Simulation summary

Y2Zn2O5 (P21/c) by r²SCAN => ρ 5.31 g cm⁻³, ΔE vs. competing phases 73 meV/atom, cohesive energy (E_coh) 5.63 eV per atom
Bi12CaPt4 (Im-3) by r2SCAN+rVV10 => average atomic basin volume of calcium from Bader analysis 17.7 Å³, average atomic basin volume of platinum from Bader analysis 24.4 Å³, average atomic basin volume of bismuth from Bader analysis 31.0 Å³
Hf5Sn3/AlGaN2(000-1) contact by r²SCAN => γ_int 0.38 J/m2
Mg3S2Se (Immm) by HSE06 (remark: doubtful: it includes the strain energy of another functional's geometry) => ΔH_f -1.50 eV per atom
Ca3AsN (Pnma) by r²SCAN => V/N 21.3 Å3/atom; vs experiment: volume 21.59 Å³/atom (diffraction)
Nb3In on O-terminated diamond(110) by r2SCAN with HSE06 band edges (remark: this method failed its lab check) => electron Schottky barrier 3.61 eV, hole Schottky barrier 1.68 eV
AlCr4NiS8 (F-43m) by r²SCAN => magnetic moment per atom 0.00 μB/atom
NiO4TiZn (P4122) by r2SCAN+U => magnetic moment per atom 0.00 μB/atom